Calculated properties

Compound & Symmetry & Theory & Result \\
\hline
Tl2Hg5Te6 & C2/c & a Pourbaix diagram (r2SCAN, with tabulated energies of ions and oxides) & highest atomic fraction in aqueous or gaseous species (excluding O and H atoms) at pH 7 over the potential range −0.7 to 0.7 V 62 %; volume ratio of oxygen-containing solid products to the parent phase at its least stable potential between −0.7 and 0.7 V at pH 7 0.0; maximum Pourbaix decomposition energy at pH 7 from −0.7 to 0.7 V 0.41 eV atom⁻¹ \\
rhombohedral perovskite BiAlO3 & - & a Pourbaix diagram (r2SCAN+rVV10, with tabulated energies of ions and oxides) & highest atomic fraction in aqueous or gaseous species (excluding O and H atoms) at pH 7 over the potential range −0.7 to 0.7 V 25 %; maximum Pourbaix decomposition energy at pH 7 from −0.7 to 0.7 V 0.67 eV atom⁻¹ \\
zinc-blende CdTe & F-43m & a Pourbaix diagram (r2SCAN, with tabulated energies of ions and oxides) & highest atomic fraction in aqueous or gaseous species (excluding O and H atoms) at pH 7 over the potential range −0.7 to 0.7 V 50 %; volume ratio of oxygen-containing solid products to the parent phase at its least stable potential between −0.7 and 0.7 V at pH 7 1.1; maximum Pourbaix decomposition energy at pH 7 from −0.7 to 0.7 V 0.79 eV atom⁻¹ \\